ordered ZnS$_{0.75}$Te$_{0.25}$ (space group Amm2) by hybrid DFT (HSE06) → calculated largest energy gap near the Fermi level 1.644 eV, calculated energy separation between the highest filled and lowest empty states 1.644 eV
In4GaPAs4 (space group Cm), neutral In vacancy (site 3 of 4), 30-atom cell by r2SCAN+D3(BJ) → calculated largest energy gap near the Fermi level 0.532 eV, calculated energy separation between the highest filled and lowest empty states 0.000 eV
ordered AlAs$_{0.25}$Sb$_{0.75}$ (space group I$\bar{4}$2m), point defect V$_{Sb}^{×}$ (site 2 of 3), 32-atom cell by hybrid DFT (HSE06) → calculated largest energy gap near the Fermi level 0.221 eV, calculated energy separation between the highest filled and lowest empty states 0.000 eV
Sc4Al3N7 (space group Cm) by hybrid DFT (HSE06) → calculated largest energy gap near the Fermi level 1.644 eV, calculated energy separation between the highest filled and lowest empty states 1.644 eV
Ca2PbBr6, sheet by DFT (PBEsol) → calculated largest energy gap near the Fermi level 3.581 eV, calculated energy separation between the highest filled and lowest empty states 3.581 eV
Cs3TeO4F (space group P-43m) by hybrid DFT (HSE06) → calculated largest energy gap near the Fermi level 5.119 eV, calculated energy separation between the highest filled and lowest empty states 5.119 eV
HfGe$_3$Si$_2$N$_8$ (space group R3m), point defect V$_{N}^{×}$ (next to 2 Ge and 2 Si), 28-atom cell by hybrid DFT (HSE06) → calculated largest energy gap near the Fermi level 0.522 eV, calculated energy separation between the highest filled and lowest empty states 0.000 eV
hawleyite (CdS) by hybrid DFT (HSE06) → calculated largest energy gap near the Fermi level 2.118 eV, calculated energy separation between the highest filled and lowest empty states 2.118 eV; vs experimental value: band gap = 2.4 eV (sphalerite)
ordered ZnS$_{0.5}$Se$_{0.5}$ (space group P1), point defect Cd$_{Zn}$ (site 3 of 8), 1 in 16 by B3LYP → calculated largest energy gap near the Fermi level 2.684 eV, calculated energy separation between the highest filled and lowest empty states 2.684 eV
Ca$_5$P$_3$H (space group P6$_3$/mcm), point defect Ca$_{i}^{×}$, 36-atom cell by SOGGA (remark: doubtful: the moment doesn't fit the electron count, so bands are partly filled on this k-mesh) → calculated largest energy gap near the Fermi level 0.215 eV, calculated energy separation between the highest filled and lowest empty states 0.000 eV
ordered Mg$_{0.5}$Zn$_{0.5}$S$_{0.875}$Se$_{0.125}$ (space group P3m1), point defect V$_{S}^{×}$ (site 3 of 7), 48-atom cell by HISS → calculated largest energy gap near the Fermi level 3.234 eV, calculated energy separation between the highest filled and lowest empty states 3.234 eV
vacancy-ordered double perovskite Cs$_2$TeBr$_6$, point defect Cl$_{Br}$, 1 in 24 by DD-r2SCANH → calculated largest energy gap near the Fermi level 3.843 eV, calculated energy separation between the highest filled and lowest empty states 3.843 eV; vs experimental value: undoped Cs2TeBr6 (Fm-3m): optical gap = 1.9 eV (powder, absorption edge)
BiBaBS$_4$ (space group P$\bar{1}$), point defect In$_{B}$, 1 in 6 by optB88-vdW → calculated largest energy gap near the Fermi level 1.666 eV, calculated energy separation between the highest filled and lowest empty states 1.666 eV; vs experimental value: undoped BiBaBS4 (C2/m): band gap = 2.34 eV (experimental value quoted from Geng et al.)
Rb$_2$TeO$_4$ (space group I4/mmm) by DSH → calculated largest energy gap near the Fermi level 4.845 eV, calculated energy separation between the highest filled and lowest empty states 4.845 eV
ordered In$_{0.25}$Ga$_{0.75}$P$_{0.25}$As$_{0.75}$ (space group Pmm2), point defect Si$_{Ga}$ (next to 3 As and 1 P), 1 in 12 by hybrid DFT (HSE06) → calculated largest energy gap near the Fermi level 1.071 eV, calculated energy separation between the highest filled and lowest empty states 0.000 eV
InGaTe2, Pb substituting for In in a sheet, 1 in 9 by vdW-DF-cx → calculated largest energy gap near the Fermi level 0.776 eV, calculated energy separation between the highest filled and lowest empty states 0.000 eV
ScNiAlO4 (space group Imma), neutral Ni vacancy, 28-atom cell by DD-r2SCANH (remark: not the ground state) → calculated largest energy gap near the Fermi level 1.308 eV, M$_{tot}$ per cell 4 μB, largest atomic spin magnetic moment 1.743 μB
ScCr$_2$AlS$_6$ (scandium chromium aluminum sulfide) (space group R3), point defect Cd$_{Al}$, 1 in 4 by hybrid DFT (HSE06) → calculated largest energy gap near the Fermi level 1.145 eV, M$_{tot}$ per cell 23 μB, largest atomic spin magnetic moment 3.059 μB
Mn$_2$Cr$_3$FeO$_8$ (manganese chromium iron oxide) (space group R$\bar{3}$m), point defect Fe$_{Cr}^{×}$, 28-atom cell by r2SCANh → calculated largest energy gap near the Fermi level 1.623 eV, calculated energy separation between the highest filled and lowest empty states 1.623 eV, M$_{tot}$ per cell 10 μB, largest atomic spin magnetic moment 4.136 μB
tavorite LiPVO$_4$F, point defect Sn$_{P}$, 1 in 4 by hybrid DFT (HSE06) (remark: doubtful) → calculated largest energy gap near the Fermi level 2.525 eV
ordered In$_{0.25}$Al$_{0.75}$P$_{0.75}$Sb$_{0.25}$ (space group R3m), point defect V$_{Al}^{×}$ (next to 1 P and 3 Sb), 32-atom cell by hybrid DFT (HSE06) → calculated largest energy gap near the Fermi level 0.428 eV, calculated energy separation between the highest filled and lowest empty states 0.000 eV
OsBa$_2$HO$_6$ (space group Cm), point defect V$_{O}^{×}$ (site 4 of 5), 30-atom cell by HSEsol (remark: not the ground state; doubtful) → calculated largest energy gap near the Fermi level 1.186 eV
ordered In$_{0.5}$Ga$_{0.5}$AlS$_3$ (space group C2/c), point defect V$_{S}^{×}$ (next to 1 Al, 1 Ga and 1 In), 40-atom cell by HSEsol → calculated largest energy gap near the Fermi level 2.523 eV, calculated energy separation between the highest filled and lowest empty states 2.523 eV
YSc$_3$Al$_2$N$_6$ (yttrium scandium aluminum nitride) (space group C2/m), point defect V$_{N}^{×}$ (next to 1 Al, 3 Sc and 2 Y), 36-atom cell by rev-vdW-DF2 → calculated largest energy gap near the Fermi level 0.425 eV, calculated energy separation between the highest filled and lowest empty states 0.000 eV
β-GaS by HSE06+D3(BJ) → calculated largest energy gap near the Fermi level 2.413 eV, calculated energy separation between the highest filled and lowest empty states 2.413 eV; vs experimental value: band gap = 2.55 eV (derivative of transmittance and reflectance spectra)
FrMnCl$_3$ (francium manganese chloride) (space group P6$_3$/mmc) by hybrid DFT (HSE06) → calculated largest energy gap near the Fermi level 4.269 eV, calculated energy separation between the highest filled and lowest empty states 4.269 eV, largest atomic spin magnetic moment 4.562 μB
Zn$_4$Cd$_2$STe$_5$ (space group P1) by GW (G0W0 from r2SCAN) → calculated largest energy gap near the Fermi level 1.927 eV, calculated energy separation between the highest filled and lowest empty states 1.927 eV
PtSnS$_2$Te$_2$ (space group Pm), point defect Se$_{Te}$ (next to 1 Pt and 2 Sn), 25% Se by TASK → calculated largest energy gap near the Fermi level 0.770 eV, calculated energy separation between the highest filled and lowest empty states 0.770 eV
Al$_3$In$_4$P$_4$As$_3$ (space group P1), point defect V$_{In}^{×}$ (site 1 of 4), 28-atom cell by vdW-DF2 → calculated largest energy gap near the Fermi level 0.371 eV, calculated energy separation between the highest filled and lowest empty states 0.000 eV
ordered Ga$_{0.625}$Al$_{0.375}$P$_{0.625}$As$_{0.375}$ (space group P1), point defect F$_{i}^{×}$, 32-atom cell by hybrid DFT (HSE06) → calculated largest energy gap near the Fermi level 1.014 eV, calculated energy separation between the highest filled and lowest empty states 0.000 eV
RbScGeCl6 (space group P312, trigonal) by DSH → calculated largest energy gap near the Fermi level 6.119 eV, calculated energy separation between the highest filled and lowest empty states 6.119 eV
wurtzite GaAs (space group P63mc), Ta substituting for Ga, 1 in 24 by r2SCAN50 → calculated largest energy gap near the Fermi level 3.648 eV, calculated energy separation between the highest filled and lowest empty states 3.648 eV, M$_{tot}$ per cell 2 μB, largest atomic spin magnetic moment 1.253 μB; vs experimental value: undoped GaAs (cubic, F-43m): band gap = 1.4 eV (298 K)